NaNiH3 (Pm-3m) | r²SCAN | net magnetization: 0.0 μ_B/atom
BaMgS2 (No. 123) | GGA-PBE (remark: doubtful: the cell and its end members may not have kept one structure) | ΔE_mix vs. Fm-3m MgS and Fm-3m BaS: 353.3 meV per atom
GaB2N2P (P3m1) | MACE-MPA-0 (machine-learned potential) | ΔH_f: -0.4 eV per atom
NaYF4 (I41/amd) | r²SCAN | volume per atom: 13 A^3/atom
La3Y3Ir2 (No. 11) | r²SCAN | volume per atom: 30 A^3/atom
Cs2PdF6 (No. 225) | GGA-PBEsol | lowest zone-centre optic mode frequency (negative when imaginary): 58.39 1/cm
ZrTaB2 (No. 123) | MACE-MPA-0 (machine-learned potential) | lowest zone-centre optic mode frequency (negative when imaginary): 137.8 1/cm
antifluorite dilithium sulfide (No. 225) | GGA-PBEsol | electron effective mass m*: 0.39 mₑ
HfSiC2 (No. 160), -2.4% (0001) biaxial strain | r²SCAN (remark: doubtful) | electron effective mass m*: 0.63 mₑ
zirconium(I) bromide (No. 11) | GGA-PBE | volumetric mass density: 5.56 g/cc | signed distance to the hull of all other phases (positive above): 193 meV per atom | cohesive energy E_c: 4.61 eV per atom | total DOS at the Fermi energy: 0.48 per eV per atom
HAlO2 (Pmn21) | GGA-PBE | direction-averaged hole mass m_h (harmonic mean): 0.909 mₑ
mercury monoxide (No. 15) | rev-vdW-DF2 | volume per atom: 17 A^3/atom; vs experiment: HgO (Imm2): volume 16.13 Å³/atom (diffraction)